{"formula": "CsMgPO4 (Pnma, Z = 4, 293 K, diffraction)", "source": "measured", "cell volume V [Å³]": 476.4}
{"formula": "Cr2ReO6 (P42/mnm, 18 atoms per cell, diffraction)", "source": "measured", "cell volume V [Å³]": 184}